{"formula": "C36H20F4N10O8", "sg": "P-1, triclinic", "xc": "r2SCAN+rVV10", "nitrogen 2p occupation number per atom": 2.7, "nitrogen 2p band centre (filled states only, valence band top at zero) [eV]": -6.21, "fluorine 2p occupation number per atom": 5.0, "fluorine 2p band centre (filled states only, valence band top at zero) [eV]": -7.30}
{"formula": "Ni20Mn3P6", "sg": "Fm-3m, cubic", "xc": "r²SCAN", "11 component of the elastic stiffness tensor in Voigt notation [GPa]": 300, "12 component of the elastic stiffness tensor in Voigt notation [GPa]": 149, "44 component of the elastic stiffness tensor in Voigt notation [GPa]": 68.8}
{"formula": "SnGe", "sg": "Cm, monoclinic", "xc": "HSE", "formation energy from the elements [eV/atom]": 0.26}
{"formula": "Y4O", "sg": "Pm-3m, cubic", "xc": "MACE-MPA-0 (machine-learned potential)", "wavenumber of the lowest-lying optical phonon at the Brillouin zone centre (negative if imaginary) [cm⁻¹]": 118.1}
{"formula": "M-type TaHoO4", "case": "cobalt substituting for tantalum (Co_Ta)", "xc": "HSE", "remark": "4f levels left out", "(−2/−1) thermodynamic transition level above the valence band edge [eV]": 1.77, "(−2/−1) thermodynamic transition level below the conduction band edge [eV]": 3.94, "(−3/−2) thermodynamic transition level above the valence band edge [eV]": 3.19, "(−3/−2) thermodynamic transition level below the conduction band edge [eV]": 2.53}
{"formula": "Ta4Co5As5", "sg": "I-4", "case": "self-trapped electron", "xc": "r²SCAN", "remark": "no self-trapped carrier was found", "trapping energy [eV]": 0.00}
{"formula": "Ir2Mg9Sr", "sg": "I4_1/amd, tetragonal", "xc": "r²SCAN", "resistivity–mean free path product along the worst axis [×10⁻¹⁶ Ω m²]": 27.7}
{"formula": "Li2Na2Cs4TeSe3", "sg": "Fmm2, orthorhombic", "xc": "r2SCAN+D3(BJ)", "average ε∞": 3.921, "polarization-averaged long-wavelength refractive index": 1.980}
{"formula": "La4CuAl3", "sg": "P4/mmm", "xc": "r²SCAN", "remark": "metallic, and in good metals electrons carry most of the heat", "Pugh ratio (K/G)": 1.91, "longitudinal sound velocity [km/s]": 4.00, "transverse sound velocity [km/s]": 2.22, "vm [km/s]": 2.47, "characteristic Debye temperature Θ [K]": 246, "κL,min [W/(m K)]": 0.52}
{"formula": "PbIF", "sg": "P4/nmm, tetragonal", "xc": "r2SCAN+rVV10 and r2SCAN", "electron Fröhlich parameter αe": 2.51, "electron polaron binding energy Ep [meV]": 55, "electron polaron effective mass [m0]": 0.62, "Fröhlich coupling constant α for holes": 3.67, "binding energy E_pol of a hole polaron [meV]": 82, "m_pol (holes) [m0]": 1.9}
{"formula": "C9H11N3O2S", "sg": "P-1, triclinic", "xc": "r2SCAN+rVV10 shifted to the HSE06 gap", "calculated E_onset − Eg [eV]": 0.04, "direct-transition absorption onset at α = 10 × 10⁴ cm⁻¹ [eV]": 3.31, "linear absorption coefficient (direct transitions, 589 nm) [per μm]": 0.00, "ideal PCE at 0.5 μm absorber thickness (direct transitions only) [%]": 2.2}
{"formula": "layered perovskite TiSr2O4", "case": "neutral vacancy on the titanium sublattice (V_Ti), Ti-rich", "xc": "r²SCAN", "unrelaxed defect formation energy [eV]": 16.74, "change in total magnetization [Bohr magnetons]": 2}
{"formula": "GaZn2AgSe4", "sg": "I-42m, tetragonal", "xc": "r2SCANh", "electronic part of the relative permittivity (εel)": 6.55, "min. optical phonon freq. (Γ point) [cm⁻¹]": 47, "max. Gamma-point phonon frequency (incl. LO/TO splitting) [cm⁻¹]": 274}
{"formula": "BiZrSrSbO8", "sg": "Cm, monoclinic", "xc": "SevenNet-0 (machine-learned potential)", "wavenumber of the lowest-lying optical phonon at the Brillouin zone centre (negative if imaginary) [cm⁻¹]": 58.81}
{"formula": "TlPm2Te", "sg": "Cmcm, orthorhombic", "xc": "r2SCAN+rVV10", "formation energy from the elements [eV/atom]": -1.14}
{"formula": "LaCa3Sb3", "sg": "R3c, rhombohedral", "xc": "HSE", "calculated smallest valence-to-conduction band separation at the same k-point [eV]": 1.08, "calculated band gap including spin-orbit coupling [eV]": 0.41}
{"formula": "Bi4PdRh3Ba2", "sg": "P-4m2, tetragonal", "xc": "r2SCAN+rVV10", "CIE L*": 71, "color coordinate a*": 4, "colour coordinate b*": 13, "C*": 14}
{"formula": "Ga2InN3", "sg": "Cc, monoclinic", "case": "p-type carriers", "xc": "r2SCAN + SOC", "remark": "The undoped crystal's own electrons and holes change the coefficient by 10 μV/K or more up to 10¹⁸ per cm³ at 900 K, and the second set's often at heavier doping and lower temperature too. Those values hang on the gap, and on giving electrons and holes the same relaxation time. r2SCAN usually makes a gap too narrow. HSE06 gives these bands a gap of 1.92 eV", "S (900 K, doping 1e+18 cm⁻³) [uV/K]": 758, "S (900 K, doping 1e+19 cm⁻³) [uV/K]": 574, "S (900 K, doping 1e+20 cm⁻³) [uV/K]": 377, "S (900 K, doping 1e+21 cm⁻³) [uV/K]": 187}
{"formula": "amorphous O60Zn20Sn20", "case": "hydrogen in an interstitial position (H_i), mean across sites", "xc": "HSE", "remark": "this method failed its lab check; a learned potential made the glass; only 1 of 6 sites gave a value", "(−1/+1) thermodynamic transition level above the valence band edge [eV]": 3.39, "(−1/+1) thermodynamic transition level below the conduction band edge [eV]": -0.89}
{"formula": "ZnZr2N", "sg": "Cmcm, orthorhombic", "xc": "r²SCAN", "ħω_p,a [eV]": 4.2, "ħω_p,b [eV]": 2.4, "ωp (E ∥ c) [eV]": 2.7}
{"formula": "Sc4GeAs2Se", "sg": "P2/m, monoclinic", "xc": "r²SCAN", "resistivity–mean free path product along the worst axis [×10⁻¹⁶ Ω m²]": 62.8}
{"formula": "Ga2GeTe", "sg": "I-42d, tetragonal", "xc": "HSE", "calculated smallest valence-to-conduction band separation at the same k-point [eV]": 1.12}
{"formula": "NaTiO2", "sg": "P63/mmc", "xc": "r²SCAN", "bulk modulus B0 [GPa]": 132}
{"formula": "demicheleite-(I) (BiSI)", "case": "T = 600 K", "xc": "r2SCAN+rVV10", "median mean free path of heat-carrying phonons [nm]": 5.0, "median heat-carrier speed [km/s]": 1.2, "median τ of heat-carrying phonons [ps]": 4.0}
{"formula": "Ca3Al2P4", "sg": "Pnnm", "xc": "r²SCAN", "aluminum 3p occupation number per atom": 1.9, "phosphorus 3p occupation number per atom": 4.5, "phosphorus 3p band centre (filled states only, valence band top at zero) [eV]": -2.10}
{"formula": "rhombohedral WS2", "case": "+3% shear deformation between [1-100] and [11-20]", "xc": "PET-OMAD-S+D3(BJ) (machine-learned potential)", "wavenumber of the lowest-lying optical phonon at the Brillouin zone centre (negative if imaginary) [cm⁻¹]": 288.4, "lattice thermal conductivity at room temperature, averaged over x, y and z [W/(m K)]": 119.7, "lattice thermal conductivity perpendicular to the c axis at room temperature [W/(m K)]": 176.2, "c-axis κ_lat at room temperature [W/(m K)]": 6.466, "mean phonon thermal conductivity κph at room temperature, excluding phonon-isotope scattering [W/(m K)]": 153.0, "lab value": "unstrained WS2 (P63/mmc): thermal conductivity = 53 W/(m K) (bilayer), thermal conductivity = 124 W/(m K) (in the basal plane, 295 K), thermal conductivity = 1.7 W/(m K) (along c, 295 K)"}
{"formula": "Sn2Tl2S5", "sg": "C2/c, monoclinic", "xc": "HSE", "calculated smallest valence-to-conduction band separation at the same k-point [eV]": 2.20, "calculated band gap including spin-orbit coupling [eV]": 2.10, "calculated minimum vertical band gap in the presence of SOC [eV]": 2.17, "lab value": "band gap = 1.17 eV"}
{"formula": "In3Lu5O", "sg": "I4/mcm, tetragonal", "xc": "r²SCAN", "ħω_p,a [eV]": 1.5, "ωp (E ∥ c) [eV]": 1.8}
{"formula": "MnWNbTa", "sg": "F-43m, cubic", "xc": "r²SCAN", "volume [Å³/atom]": 15.7}
{"formula": "PdPtFeMn", "sg": "Imm2, orthorhombic", "xc": "MS-PBEl", "net magnetic moment μ [μB/atom]": 0.00}
{"formula": "amorphous Ge40As25S35 (at.%)", "xc": "r2SCAN with HSE06's shift", "remark": "a learned potential made the glass", "refractive index at 1550 nm": 3.589}
{"formula": "Ga4PdCr6", "sg": "Cmc2_1, orthorhombic", "xc": "r²SCAN", "net magnetic moment μ [μB/atom]": 0.00}